{"compound": "ZrSn7O16", "space_group": "P2/m, No. 10", "system": "temperature: 300", "method": "Boltzmann equation in r²SCAN", "Tr(κL)/3 (r2SCAN, T = 300 K) [W m⁻¹ K⁻¹]": 31.4, "r2SCAN BTE phonon thermal conductivity κph in the direction of poorest heat conduction at 300 K [W m⁻¹ K⁻¹]": 26.23, "max-to-min anisotropy ratio of the phonon thermal conductivity at 300 K from r²SCAN BTE calculations": 1.56, "average phonon linewidth-to-frequency ratio at 300 K from the Boltzmann transport equation with r2SCAN [%]": 0.84}
{"compound": "Bi2GeTe4", "space_group": "R-3m, No. 166", "system": "tellurium vacancy, 6c lattice site at (0, 0, 0.13) in reduced coordinates", "method": "r²SCAN+rVV10 with HSE06 band edges", "remark": "further charges may be stable", "(-2/+2) CTL above the VBM [eV]": 0.54, "(-2/+2) CTL below the CBM [eV]": 0.46}
{"compound": "SrZrSi3O9", "space_group": "P-6c2, No. 188", "system": "free holes", "method": "r²SCAN with spin–orbit coupling", "maximum power factor divided by relaxation time at 300 K [×10¹⁰ W/(m K² s)]": 13, "maximum power factor divided by relaxation time at 600 K [×10¹⁰ W/(m K² s)]": 24, "maximum power factor divided by relaxation time at 900 K [×10¹⁰ W/(m K² s)]": 28}
{"compound": "Y3AgAl3Si2", "space_group": "P-62m, No. 189", "method": "r2SCAN", "mean Bader atomic volume of yttrium [Å³]": 15.9, "mean Bader atomic volume of silver [Å³]": 27.1, "mean Bader atomic volume of aluminum [Å³]": 14.8, "mean Bader atomic volume of silicon [Å³]": 29.9}
{"compound": "BaPdSn", "space_group": "P213, No. 198", "system": "neutral tin interstitial, pure-element reservoirs, 24-atom supercell", "method": "BLYP", "remark": "doubtful: it includes the strain energy of another functional's geometry", "E_form [eV]": 2.1}
{"compound": "Y10Ge3As3", "space_group": "P-62m, No. 189", "method": "r2SCAN", "real relative permittivity (n² − k²) at 633 nm": 5.1, "absorptive part ε2 of the complex permittivity for 633 nm light": 16}
{"compound": "PtO2N2", "space_group": "R-3m, No. 166", "system": "fluorine-on-oxygen substitution", "method": "r²SCAN+rVV10 with HSE06 band edges", "ZPL energy for electron capture by the +1 charge state [eV]": 1.94, "structural relaxation energy after a defect of charge +1 captures an electron [eV]": 0.54, "mean phonon energy Eph for capture of an electron by the +1 charge state [meV]": 44, "emission peak energy for radiative electron capture in charge state +1 [eV]": 1.40}
{"compound": "Y4Ga2O9", "space_group": "Pbcn, No. 60", "method": "r²SCAN shifted to the HSE06 gap", "n (E ∥ a, λ = 589 nm)": 1.87, "index of refraction for b-polarized light (589 nm)": 1.91, "refractive index nc at 589 nm": 1.91}
{"compound": "K2TeBr4I2", "space_group": "I4/m, No. 87", "system": "(001) biaxial strain, ε = -1.5%", "method": "r2SCAN", "ΔE vs. the undeformed cell [meV per atom]": 0.841, "direction-averaged in-plane stress σip (positive for tension) [GPa]": -0.254}
{"compound": "Ca2ScNbO6", "space_group": "P21/c", "method": "r2SCAN", "cell volume per atom [Å^3/atom]": 12}
{"compound": "Ag2SiSe3", "space_group": "P21/c, No. 14", "system": "uniaxially strained by -2.4% along [010]", "method": "PBEsol", "calculated band gap [eV]": 0.6}
{"compound": "C5H12CdCl3N", "space_group": "Cc, No. 9", "method": "r²SCAN+rVV10 and r²SCAN", "centre of the most intense infrared absorption band [cm⁻¹]": 3308, "intensity of the strongest IR band [km/mol]": 955, "sum of IR intensities [km/mol]": 3487, "ωLO,max [cm⁻¹]": 3355}
{"compound": "Ca2RhAu", "space_group": "P4/mmm, No. 123", "method": "r2SCAN", "Im ε_inter at ħω = 3 eV": 5.3, "Im ε_inter at ħω = 5 eV": 5.3}
{"compound": "RuP2O7", "space_group": "P-1", "method": "r2SCAN", "linear pressure coefficient of Eg [meV/GPa]": 20.3, "calculated band gap volume deformation potential [eV]": -1.13, "calculated direct-gap volume deformation potential aV [eV]": -0.80, "logarithmic volume derivative of the magnetic moment": 0.01, "bulk modulus [GPa]": 55.8}
{"compound": "LiYb3Cd2", "space_group": "P-3m1", "method": "r2SCAN", "unscreened Drude plasma energy [eV]": 3.48, "lowest-energy plasmon [eV]": 6.83, "−ε′/ε″ (633 nm)": 0.93, "opaque-surface solar absorptance α_sol [%]": 34, "visible light transmission (VLT) through a 10 nm film [%]": 46, "width of the hyperbolic region [eV]": 0.00}
{"compound": "Ba3CeTiS6", "space_group": "R-3c, No. 167", "method": "r²SCAN+rVV10", "calculated min. direct gap [eV]": 0.19}
{"compound": "K2ThSnSeS3", "space_group": "Pm, No. 6", "method": "rev-vdW-DF2", "cell volume per atom [Å^3/atom]": 29}
{"compound": "Hg2NbF6", "space_group": "P-31m, No. 162", "method": "HSE06", "DOS near EF (about ±0.2 eV) [states/eV per atom]": 0.058}
{"compound": "defect-spinel Al2S3", "system": "aluminum interstitial", "method": "HSE06", "(+1/+3) CTL above the VBM [eV]": 1.96, "(+1/+3) CTL below the CBM [eV]": 0.63}
{"compound": "LiFeGe2O6", "space_group": "C2/c, No. 15", "method": "r²SCAN+U", "paramagnetic Curie–Weiss temperature [K]": -68}
{"compound": "In2AlAs2Sb", "space_group": "I-4m2, No. 119", "method": "PET-MAD-S 1.6 (machine-learned potential)", "E_f [eV atom⁻¹]": -0.4}
{"compound": "LiTl3Cl6", "space_group": "P21/c", "method": "r²SCAN+rVV10", "mean Bader atomic volume of lithium [Å³]": 3.7, "mean Bader atomic volume of thallium [Å³]": 26.0, "mean Bader atomic volume of chlorine [Å³]": 29.1}
{"compound": "Cs3Cd(NO3)I4", "space_group": "Pnma, No. 62", "method": "r²SCAN+rVV10", "first-neighbor distance r(N–O) [Å]": 1.25, "first-neighbor distance r(Cd–I) [Å]": 2.78, "first-neighbor distance r(Cs–O) [Å]": 2.99}
{"compound": "ordered InSb0.75As0.25", "space_group": "P-43m, No. 215", "method": "r²SCAN+rVV10", "magnetization M [μB per atom]": 0.0}
{"compound": "AgIrF6", "space_group": "R-3, No. 148", "system": "(11-20) facet, terminated by F over F", "method": "r2SCAN", "isotropic surface stress f (tensile positive) [N/m]": 0.2}
{"compound": "CaGeSe2", "space_group": "Pmn21", "system": "at 300 K", "method": "r²SCAN+rVV10", "wavenumber below which modes carry 50% of the heat in a polycrystal with 100 nm grains [cm⁻¹]": 97, "wavenumber below which modes carry 90% of the heat in a polycrystal with 100 nm grains [cm⁻¹]": 203}
{"compound": "ordered Sc0.5Al0.5N", "space_group": "C2/m, No. 12", "method": "PBEsol", "cell volume per atom [Å^3/atom]": 10}
{"compound": "21R-SiC", "system": "boron-on-carbon substitution, 3a site at x = 0, y = 0, z = 0.04, growth conditions giving the lowest defect formation energy", "method": "r²SCAN with HSE06 band edges", "defect formation energy of the +1 charge state for EF at the valence band edge [eV]": 1.52, "defect formation energy of the 0 charge state for EF at the valence band edge [eV]": 1.92, "defect formation energy of the -1 charge state for EF at the valence band edge [eV]": 3.00}
{"compound": "ordered Cd0.5Zn0.5SnAs2", "space_group": "I-4, No. 82", "method": "r²SCAN+rVV10 shifted to the HSE06 gap", "long-wavelength refractive index": 3.63, "electronic part of the relative permittivity (εel)": 13.2, "index of refraction at 589 nm": 4.39, "double refraction at long wavelengths": 0.008, "Δn(589 nm)": 0.038, "direct absorption onset at α = 1 μm⁻¹ [eV]": 0.56}
{"compound": "Ta2CuZn3", "space_group": "P63/mmc, No. 194", "method": "r2SCAN", "remark": "metallic, and in good metals electrons carry most of the heat", "ratio of bulk modulus to shear modulus": 1.88, "longitudinal speed of sound [km s⁻¹]": 4.97, "transverse wave speed cT [km s⁻¹]": 2.78, "Debye sound velocity vD [km s⁻¹]": 3.09, "Debye temperature θD [K]": 379, "glass limit of κ_lat [W m⁻¹ K⁻¹]": 1.0}
{"compound": "BaAg2HfSe4", "space_group": "I222, No. 23", "method": "r²SCAN+rVV10", "G [GPa]": 11.6, "modulus of elasticity in tension [GPa]": 31.6, "lateral contraction ratio ν": 0.36, "mass per unit volume [g/cm³]": 6.36, "bulk modulus [GPa]": 35.9, "AU": 0.89}
{"compound": "CuO", "space_group": "P42/mmc", "system": "+3% biaxial strain in the (100) plane", "method": "r2SCAN", "cell volume per atom [Å^3/atom]": 11, "experiment": "unstrained CuO (C2/c): volume = 10.13 Å³/atom (diffraction)"}